Crystal	Symmetry	Functional	Estimated Ce³⁺ 5d→4f emission energy [eV]
lutetium orthoaluminate	Ia-3, No. 206	an estimate of Ce³⁺'s light (r²SCAN+U ΔSCF and a learned potential's force constants, scaled to measurement)	2.45
Rb2GdScO4	P2/m	an estimate of Ce³⁺'s light (PBEsol ΔSCF and a learned potential's force constants, scaled to measurement)	1.85